Simulation summary

Ba8RhIn2 [C2/m] | r2SCAN | volume per atom: 43.0 Å3/atom
HfMo3Se2Te6 [P3m1] | BEEF-vdW | volume per atom: 26.7 Å3/atom
NbMoAs4 [P2/m], periodic 1/1 multilayer | MACE-MPA-0 (machine-learned potential) | volume per atom: 17.6 Å3/atom
Ba2MnSi2O7Cl [P4bm] | r²SCAN+U | volume per atom: 15.2 Å3/atom; vs lab value: volume = 14.99 Å³/atom (300 K, diffraction)
Sc2VTe5 [C2/m] | r²SCAN+rVV10 | volume per atom: 28.5 Å3/atom
Mg(BF4)2 (magnesium tetrafluoroborate) [C2/m] | r²SCAN+rVV10 | volume per atom: 11.0 Å3/atom
Pt2CuIn4 [R-3m] | r2SCAN | volume per atom: 20.8 Å3/atom
BaSrGa2 [P2/m], P-1 order with 56% unlike pairs | PBEsol (remark: doubtful: the cells may differ in a second way, such as a distortion that only some of them made, so their differences needn't come from the stated change) | volume per atom: 35.6 Å3/atom